Al1 In3 Sb4 (Cm, no. 8), Cm-ordered, unlike-pair fraction 33% | PET-OMAD-S (machine-learned potential) | volume 33.1 Å³ per atom
CsCl-type ScAg | PBEsol | volume 19.4 Å³ per atom [measured: volume = 19.86 Å³/atom (diffraction)]
AgAl (R-3m) | PBEsol | volume 16.3 Å³ per atom [measured: volume = 17.18 Å³/atom (diffraction)]
Cs2Tc3Ge3 (P-6m2) | r2SCAN+rVV10 | volume 27.7 Å³ per atom